Q: What does r2SCAN+rVV10 give for triclinic AuSb2F12 (space group P-1)?
A: The mean atomic volume is 13.9 Å^3/atom.

Task: estimate the DFT-r2SCAN result for monoclinic Cd3O2S (space group Cc).
Answer: pressure coefficient of the highest-frequency mode 8.2 cm-1/GPa, mode gamma of the highest-energy phonon 1.61, minimum of −∂ln ω_i/∂ln V over modes with ω_i ≥ 50 cm-1 -2.3 and B 88 GPa

Task: estimate the DFT-r2SCAN result for hexagonal Mg3BN3 (space group P6_3/m).
Answer: root mean square atomic displacement (Mg, ∥ c, 298 K) 0.078 Å, root-mean-square displacement of magnesium perpendicular to the c axis at 298 K 0.066 Å, root mean square atomic displacement (B, ∥ c, 298 K) 0.064 Å, root-mean-square displacement of boron perpendicular to the c axis at 298 K 0.061 Å, root mean square atomic displacement (N, ∥ c, 298 K) 0.072 Å and root-mean-square displacement of nitrogen perpendicular to the c axis at 298 K 0.061 Å

Task: estimate the DFT-r2SCAN result for the ZrSi2/Si(001) interface, with interfacial As.
Answer: interface energy E_int 0.87 J m⁻²

Q: What does WC give for the neutral H interstitial in tetragonal La3Si2N3O4 (space group I-4m2) (relative to the pure elements, supercell of 48 atoms) (remark: doubtful: it includes the strain energy of another functional's geometry)?
A: The energy of formation is 1.20 eV.

Q: What does DFT-r2SCAN give for Mg2FeRuGe2 (space group Ibam)?
A: The heat of formation is -0.25 eV per atom.

Task: estimate the r2SCAN+rVV10 result for Ba2SrBi2 (space group Cmc21).
Answer: principal component of the electric field gradient at the strontium site 3.01 ×10²¹ V/m², asymmetry parameter of the electric field gradient at Sr 0.14, magnitude of the Sr quadrupole coupling constant 22.2 MHz and highest-frequency Sr NQR line 3.69 MHz

Q: What does DFT-r2SCAN give for cubic TiCoPdGa (space group F-43m)?
A: The magnetic moment per atom is 0.00 μB per atom.

Task: estimate the DFT-r2SCAN result for tetragonal PdCuAu2 (space group P4/mmm).
Answer: principal component of the electric field gradient at the palladium site 0.72 ×10²¹ V/m², asymmetry parameter of the electric field gradient at Pd 0.00, magnitude of the Pd quadrupole coupling constant 11.5 MHz, highest-frequency Pd NQR line 3.44 MHz, principal component of the electric field gradient at the copper site -0.75 ×10²¹ V/m² and asymmetry parameter of the electric field gradient at Cu 0.00

Task: estimate the DFT-r2SCAN result for tetragonal LiSiBO4 (space group I-4).
Answer: mean atomic volume 9.4 Å^3/atom
Experimentally, LiSiBO4 (I-4) has a volume of 9.29 Å³/atom (diffraction).

Task: estimate the DFT-r2SCAN result for K4P2O6·4H2O (space group Cc).
Answer: formation energy relative to the convex hull 37 meV per atom, cohesive energy (E_coh) 4.09 eV per atom and density 2.20 g/cm³

Q: What does r2SCAN + spin-orbit coupling give for hole transport in monoclinic Sr2B2O5 (space group P2_1/c) (remark: The holes are so heavy that they may hop rather than move in bands, which the calculation assumes)?
A: The highest power factor normalised by the relaxation time at room temperature is 8.8 ×10¹⁰ W/(m K² s) and the highest power factor normalised by the relaxation time at 600 K is 8.9 ×10¹⁰ W/(m K² s).

Task: estimate the r2SCAN+U+rVV10 result for monoclinic NaLiFeCl5 (space group C2/c).
Answer: electron effective mass m_n* (density of states) 24 m_e, N_C (300 K) 2.9e+21 per cm³, E(next same-spin CB) − E(lowest CB) 0.00 eV, effective mass (holes) 4.4 m_e, valence-band density-of-states effective mass 5.0 m_e and effective density of states at the valence band edge at room temperature 2.8e+20 per cm³

Q: What does r2SCAN+rVV10 give for trigonal TlSbO3 (space group P-31c)?
A: The G is 25.9 GPa, the elastic modulus is 64.8 GPa, the Poisson's ratio ν is 0.25, the density is 7.21 g/cm³, the bulk modulus (K) is 25.7 GPa and the A^U is 3.6.

Task: estimate the DFT-HSE06 result for trigonal CaZn2Bi2 (space group P-3m1).
Answer: theoretical E_gap 0.00 eV

Q: What does rev-vdW-DF2 give for Sr5Ga2Bi (space group Fmmm)?
A: The average DOS within approximately ±0.4 eV of the Fermi level is 0.841 states/eV per atom.

Q: What does r2SCAN+rVV10 give for orthorhombic I (space group Immm)?
A: The Fermi-level DOS projected onto I 5p orbitals (per eV per I atom) is 0.46.

Task: estimate the DFT-PBEsol result for Pd6Al5 (space group Immm).
Answer: lowest q = 0 optical phonon frequency ν_opt (minus sign if imaginary) 71.34 cm-1

Task: estimate the DFT-r2SCAN result for the (001) surface of SrCaSi (space group Pnma) (ending in Sr over Si, from the bulk band edges).
Answer: surface EA 1.80 eV

Task: estimate the r2SCAN+rVV10 result for (HfO2)0.55(TiO2)0.45 glass (remark: a learned potential made the glass).
Answer: Cahill-Pohl minimum thermal conductivity at room temperature 0.98 W/(m·K), high-temperature limit of the Cahill-Pohl minimum thermal conductivity 1.1 W/(m·K), P-wave velocity V_P 5.07 km s⁻¹ and transverse sound velocity v_t 2.63 km s⁻¹

Q: What does DFT-r2SCAN give for tetragonal Cs3KAuCl3 (space group P4/mmm)?
A: The mean atomic volume is 41.9 Å^3/atom.

Task: estimate the DFT-r2SCAN result for TiTaN2 (space group P4/mmm).
Answer: percent expansion of the a axis for 1% volume expansion 0.34 and Δc/c (%) per 1% ΔV/V 0.32

Task: estimate the PBEsol+D3(BJ) result for In2GaAlO6 (space group P-6m2).
Answer: theoretical E_gap 1.73 eV

Q: What does HSE06 + spin-orbit coupling give for conduction electrons in hexagonal LuCuO2 (space group P6_3/mmc)?
A: The Seebeck coefficient α for a doping density of 1e+18/cm³ at room temperature is -461 uV/K, the Seebeck coefficient α for a doping density of 1e+19/cm³ at room temperature is -269 uV/K, the Seebeck coefficient α for a doping density of 1e+20/cm³ at room temperature is -131 uV/K and the Seebeck coefficient α for a doping density of 1e+21/cm³ at room temperature is -61 uV/K.

Task: estimate the DFT-HSE06 result for KNdGeS4 (space group P21).
Answer: high-frequency dielectric constant 4.42, index of refraction (n) 2.10, birefringence magnitude 0.264, sub-bandgap reflectance 0.126 and electronic polarisability 22.9 Å³ per formula unit

Task: estimate the MS0 result for tetragonal SrTaPt (space group P4/nmm).
Answer: mean atomic volume 25.4 Å^3/atom

Task: estimate the PBEsol + spin-orbit coupling result for tetragonal CaPt3P (space group P4/nmm).
Answer: plasma frequency ω_p 3.5 eV, Fermi-surface rms of the electron group velocity 0.42 ×10⁶ m/s, electron–phonon coupling-weighted log-average phonon energy ħω_log 10 meV, coupling-weighted RMS phonon energy 14 meV, product λ⟨ω²⟩ of electron-phonon coupling strength and mean-square phonon energy 160 meV² and phonon energy at 50% of the integrated e-ph coupling strength λ 9.0 meV

Task: estimate the PET-OMat-S (machine-learned potential) result for tetragonal TiAu4 (space group I4/m).
Answer: lowest q = 0 optical phonon frequency ν_opt (minus sign if imaginary) 66.04 cm-1

Task: estimate the DFT-r2SCAN result for cubic MnCo (space group Pm-3m).
Answer: bulk modulus K 206 GPa

Task: estimate the r2SCAN+rVV10 result for rhombohedral Mn3PtS8 (space group R-3m) (T = 300 K).
Answer: lattice thermal conductivity along the a axis 35 W/(m·K), lattice thermal conductivity along the b axis 35 W/(m·K) and lattice thermal conductivity along the c axis 3.1 W/(m·K)

Q: What does DFT-r2SCAN give for the (0001) face of NiAs-type CrTe (space group P6_3/mmc) (terminated by half a layer of Te, with Cr beneath)?
A: The γ_surf is 0.61 J m⁻².

Q: What does PBEsol+DMFT give for tetragonal Pd3FePt4 (space group P4/mmm)?
A: The highest long-lived on-site d-electron moment in the paramagnetic (PM) phase is 2.760 Bohr magnetons and the largest instantaneous d-electron local moment is 2.950 Bohr magnetons.